DFT results

| compound | space group | measured | theory | magnetic moment [μB/atom] |
|---|---|---|---|---|
| spinel CoCr2O4 | Fd-3m, no. 227 | saturation moment per atom 0.01143 μB (normal cubic spinel, single crystal, magnetometry) | BLYP | 0.43 |